Reported measurements

Ca(OH)2 (CdI2 type (C6), P-3m1, Z = 1) | experimental | unit cell volume 55.03 Å³, or 11.01 Å³ per atom
AuY (CsCl type, Pm-3m, 2 atoms per cell, 298 K) | experimental | unit cell volume 45.08 Å³, or 22.54 Å³ per atom
Al3Nb (D0_22, I4/mmm, 8 atoms per cell, polycrystal, about 0.6 at.% Ni dissolved, X-ray diffraction) | experimental | unit cell volume 127 Å³, or 15.88 Å³ per atom
ZnAgPO4 (P21/c, 28 atoms per cell, 296 K, diffraction) | experimental | unit cell volume 394.3 Å³, or 14.08 Å³ per atom
TbRu2Ge2 (CeAl2Ga2 type, I4/mmm, 10 atoms per cell) | experimental | unit cell volume 176 Å³, or 17.60 Å³ per atom
UWC2 (Pnma, Z = 4) | experimental | unit cell volume 200.8 Å³, or 12.55 Å³ per atom
BiFeO3 (rhombohedrally distorted perovskite, R3c, hexagonal axes, Z = 6, single crystal, hexagonal setting, single-crystal diffraction) | experimental | unit cell volume 372.5 Å³, or 12.42 Å³ per atom
K8SnSb4 (Fd-3m, 104 atoms per cell, diffraction) | experimental | unit cell volume 4314 Å³, or 41.48 Å³ per atom
Sr2CuTeO6 (I4/m, 20 atoms per cell, diffraction) | experimental | unit cell volume 249.7 Å³, or 12.49 Å³ per atom
Ba2LiTcO6 (cubic ordered perovskite, Fm-3m, Z = 4) | experimental | unit cell volume 529.9 Å³, or 13.25 Å³ per atom
Na (hcp, P63/mmc, 2 atoms per cell) | experimental | unit cell volume 75.7 Å³, or 37.85 Å³ per atom
SbI3 (R-3, hexagonal axes, Z = 6, diffraction) | experimental | unit cell volume 1013 Å³, or 42.20 Å³ per atom
Bi2PdO4 (P4/ncc, 28 atoms per cell, diffraction) | experimental | unit cell volume 439.1 Å³, or 15.68 Å³ per atom
Eu2AgGe3 (Fddd, Z = 16, single crystal, single-crystal X-ray diffraction) | experimental | unit cell volume 2321 Å³, or 24.18 Å³ per atom
Ba3Dy2O5Cl2 (I4/mmm, 24 atoms per cell, single crystal, 200 K, single-crystal X-ray diffraction) | experimental | unit cell volume 481 Å³, or 20.04 Å³ per atom
CaSeO4 (tetragonal, I41/a, Z = 4) | experimental | unit cell volume 297.1 Å³, or 12.38 Å³ per atom